Formula  Symmetry  Case  Functional  Remark  Result  measured
V4W3Cr intermetallic  P4/mmm  (110) face, 8.5 Å thick  HISS  -  E_vac − E_F 5.03 eV  -
cesium rubidium manganese fluoride Cs2RbMn2F7  I4/mmm  -  r2SCAN+U  -  rms thermal displacement of F atoms parallel to c at 298 K 0.125 Å; root-mean-square displacement of fluorine perpendicular to the c axis at 298 K 0.128 Å  -
C54 titanium disilicide  -  dilute-limit Se incorporation  DFT-r2SCAN  it replaces Si; with a chemical potential of 0.0 eV for the replaced atom  E_sol relative to the pure solute element 0.12 eV  -
ZrRh2Au intermetallic  P4/mmm  -  DFT-r2SCAN  -  real part of the dielectric function at 633 nm 24; absorptive part ε_2 of the complex permittivity for 633 nm light 32  -
Bi2AgO3F  P2_1/m  -  r2SCAN+rVV10  -  K/μ 2.54; longitudinal sound velocity 3.28 km/s; transverse acoustic velocity 1.67 km/s; average sound velocity 1.87 km/s; Debye characteristic temperature 221 K; κ_L,min 0.58 W/(m·K)  -
C10H12FeN6O2PdS4  P-1  -  r2SCAN+rVV10  -  average spin moment per Fe atom including induced moments 4 μ_B  -
zinc tin sulfide Zn4SnS5  I4/mmm  -  PET-OMAD-S (machine-learned potential)  without LO-TO splitting  ω_max(Γ) 306 cm-1  -
Ca4MgSi2N6  Fddd  -  DFT-r2SCAN  -  pressure derivative of the highest mode frequency 6.9 cm-1/GPa; Grüneisen parameter γ_i of the highest-wavenumber mode 0.78; lowest mode Grüneisen parameter γ_i, excluding modes below 50 cm-1 0.22; bulk modulus B 106 GPa  -
strontium calcium fluoride SrCa2F6  I4/mmm  valence-band holes  r2SCAN+SOC  -  600 K Seebeck coefficient when doped to 1e+18 carriers per cubic centimeter 871 uV/K; 600 K Seebeck coefficient when doped to 1e+19 carriers per cubic centimeter 673 uV/K; 600 K Seebeck coefficient when doped to 1e+20 carriers per cubic centimeter 475 uV/K; 600 K Seebeck coefficient when doped to 1e+21 carriers per cubic centimeter 281 uV/K  -
gahnite (zinc aluminate)  -  N dopant on an O site  r2SCAN with HSE06 band edges  -  0–0 transition energy for electron capture starting from charge state 0 3.64 eV; reorganization energy for electron capture by the q = 0 defect 1.33 eV; mean phonon energy of the q → q − 1 electron-capture transition with q = 0 76 meV; lower-bound Huang-Rhys factor for capture of an electron by the defect with charge 0 17.4; classical barrier for electron capture by multiphonon emission at a center of charge 0 1.00 eV; photoluminescence peak energy for radiative recombination of a conduction-band electron with the defect in charge state 0 2.31 eV  -
BaAg2VSe3S  P1  -  r2SCAN+rVV10  -  average atomic basin volume of silver from Bader analysis 21.3 Å³; average atomic basin volume of barium from Bader analysis 26.7 Å³; average atomic basin volume of vanadium from Bader analysis 11.1 Å³; average atomic basin volume of selenium from Bader analysis 31.0 Å³; average atomic basin volume of sulfur from Bader analysis 27.8 Å³  -
Ni2CuZn8  C2/m  -  DFT-r2SCAN  -  absorption cross section per unit volume of a small sphere in water from 400 to 700 nm 14 μm²/μm³; absorption cross section per unit volume of a small sphere in water from 700 to 1350 nm 4.4 μm²/μm³  -
La4O3Br4  Pmm2  -  DFT-r2SCAN  -  average Bader charge of La 1.83 e; average Bader charge of O -1.35 e; average Bader charge of Br -0.77 e  -
calcium manganese aluminum oxide Ca2MnAlO5  Ima2  -  DFT-r2SCAN  -  V/N 11.9 Å³ per atom  volume 11.87 Å³/atom (diffraction)
Ti6Fe5Ni intermetallic  Cmmm  -  r2SCAN+SOC  -  magnetocrystalline anisotropy energy per unit volume 0.025 MJ/m³; magnetocrystalline energy 0.0041 meV per magnetic atom; magnetic polarization J (spin only) 0.15 T  -
ZrNBr  Pmmn  at 600 K  r2SCAN+rVV10  -  median speed of the phonons responsible for heat conduction along the easiest heat-flow direction 2.7 km/s; median relaxation time of heat-carrying phonons along the highest-κ direction 2.5 ps  -
Ba3Mn2ZrO9  P63/mmc  -  r2SCAN+U  -  rms vibrational amplitude of barium along a single axis at T = 298 K 0.077 Å; rms vibrational amplitude of manganese along a single axis at T = 298 K 0.054 Å; rms vibrational amplitude of zirconium along a single axis at T = 298 K 0.055 Å; rms vibrational amplitude of oxygen along a single axis at T = 298 K 0.078 Å  -
Fe2Ni6Ir intermetallic  C2/m  -  DFT-r2SCAN  -  average Bader charge of Fe 0.55 e; average Bader charge of Ni -0.05 e; average Bader charge of Ir -0.78 e  -
Mo2NiIr intermetallic  Pmm2  -  DFT-r2SCAN  -  V/N 13.9 Å³ per atom  -
Ge4TeS3  P-1  -  DD-r2SCANH with spin-orbit coupling  -  minimum direct energy gap less the fundamental gap with the dielectric-dependent hybrid DD-r²SCANH 0.09 eV  -
thallium silver manganese bromide Tl2AgMnBr6  C2/m  -  r2SCAN+U+rVV10  -  Ag magnetic moment -0.18 μ_B; Mn magnetic moment 4.28 μ_B  -
ludlamite Fe3(PO4)2·4H2O  -  -  r2SCAN+U  -  largest sphere-integrated spin magnetic moment 3.47 μ_B; average spin splitting in the highest 1 eV of occupied states 0.002 eV; splitting between spin-up and spin-down bands averaged over the bottom 1 eV of empty states 0.008 eV; energy of the most stable non-altermagnetic spin configuration with respect to the most stable altermagnetic one 0.9 meV per magnetic atom  ordered moment 4.6 μB (for Fe, neutron diffraction)
calcium cadmium tin selenide CaCdSn2Se4  P2/m  N dopant on a Se site, 2m site (0.26, 0, 0.76), most favorable growth conditions for the defect  r2SCAN+rVV10 with HSE06 band edges  -  formation energy (charge 0, Fermi level at VBM) 2.59 eV; formation energy (charge -1, Fermi level at VBM) 2.59 eV  -
barium yttrium tungsten oxide Ba3Y2WO9  Immm  -  DFT-r2SCAN  -  mass per unit volume 6.54 g cm⁻³  -